orthorhombic S4TaV (space group #30); PBEsol+DMFT; electronic specific-heat coefficient γ 25.350 mJ/(mol K²)
non-crystalline Ni54Si34B12 (at.%); DFT-r2SCAN (remark: a learned potential made the glass); electronic density of states at the Fermi energy 0.33 per eV per atom; band-structure Sommerfeld coefficient γ_band 0.93 ×10⁻⁴ k_B/K per atom
orthorhombic RhTaV2 (space group #40); DFT-r2SCAN; energy above the hull (EAH) 38 meV per atom; cohesion energy 6.01 eV/atom; DOS at EF 0.51 per eV per atom; Sommerfeld constant without mass enhancement 4.80 mJ/(mol K²); density ρ 10.94 g/cm3; heat of formation with spin-orbit effects included -0.333 eV/atom
cubic N4TaTi3 (space group #221); DFT-r2SCAN; energy above the hull (EAH) 64 meV per atom; cohesion energy 6.88 eV/atom; DOS at EF 0.42 per eV per atom; Sommerfeld constant without mass enhancement 8.00 mJ/(mol K²); density ρ 8.06 g/cm3; heat of formation with spin-orbit effects included -1.730 eV/atom
monoclinic PtS6V2 (space group #12); r2SCAN+rVV10; energy above the hull (EAH) 50 meV per atom; cohesion energy 4.64 eV/atom; DOS at EF 0.18 per eV per atom; Sommerfeld constant without mass enhancement 3.87 mJ/(mol K²); density ρ 5.01 g/cm3; heat of formation with spin-orbit effects included -0.809 eV/atom
tetragonal Br2Cl4IrK2 (space group #139); r2SCAN+rVV10; energy above the hull (EAH) 7 meV per atom; cohesion energy 3.31 eV/atom; DOS at EF 0.55 per eV per atom; Sommerfeld constant without mass enhancement 11.70 mJ/(mol K²); density ρ 4.03 g/cm3; heat of formation with spin-orbit effects included -1.362 eV/atom
Zr5NiPb3 (space group P63/mcm); DFT-r2SCAN; energy above the hull (EAH) 0.0 meV per atom; cohesion energy 5.04 eV/atom; DOS at EF 0.84 per eV per atom; Sommerfeld constant without mass enhancement 17.82 mJ/(mol K²); density ρ 9.63 g/cm3; heat of formation with spin-orbit effects included -0.429 eV/atom
Ag3Ga (space group Pmmn); DFT-r2SCAN; energy above the hull (EAH) 24 meV per atom; cohesion energy 2.85 eV/atom; DOS at EF 0.31 per eV per atom; Sommerfeld constant without mass enhancement 2.96 mJ/(mol K²); density ρ 9.66 g/cm3
hexagonal Al6RhZn2 (space group #189); DFT-r2SCAN; energy above the hull (EAH) 71 meV per atom; cohesion energy 3.57 eV/atom; DOS at EF 0.31 per eV per atom; Sommerfeld constant without mass enhancement 6.57 mJ/(mol K²); density ρ 4.78 g/cm3
orthorhombic CuHfSe3Tl (space group #63); PET-OMAD-S (machine-learned potential); frequency of the lowest Γ-point optical mode (negative values denote imaginary frequencies) 31.14 cm-1; average linear CTE at 300 K 19.30 ppm/K; average Grüneisen parameter at 300 K 1.378; constant-pressure heat capacity at 300 K 148.26 J/(mol K); entropy at 298.15 K 266.40 J/(mol K)
brownmillerite Ba2In2O5; DFT-r2SCAN; volume V at T = 300 K 17.24 Å³ per atom; theoretical density at a temperature of 300 K 6.25 g/cm3; static bulk modulus 103 GPa; 0 K bulk modulus 100 GPa; 300 K bulk modulus 98 GPa; isobaric heat capacity at 300 K 195.3 J/(mol K) [observed: volume 16.97 Å³/atom (diffraction)]
Co10CuPd (space group P-6m2), 1 + 1 superlattice; PBEsol+DMFT; electronic specific-heat coefficient γ 150.8 mJ/(mol K²)
B20 CrGe; PBEsol+DMFT; electronic specific-heat coefficient γ 13.342 mJ/(mol K²)
Ni3Sn4 with palladium occupying 3 out of 9 nickel sites; DFT-r2SCAN; volume change relative to the constituent elements -10.3 %; energy of formation ΔEf -0.334 eV/atom; energy with respect to the most stable combination of other phases 0.0019 eV/atom
PtAs2 (space group Pa-3); DFT-r2SCAN; phonon entropy at 50 K 5.7 J/(mol K); phonon entropy at 100 K 24.9 J/(mol K); phonon entropy at 200 K 61.8 J/(mol K); phonon entropy at 298 K 88.5 J/(mol K); phonon entropy at 600 K 138.6 J/(mol K); phonon entropy at 1000 K 176.4 J/(mol K)
orthorhombic InNi2Y2 (space group #71); PBEsol+DMFT; electronic specific-heat coefficient γ 10.425 mJ/(mol K²)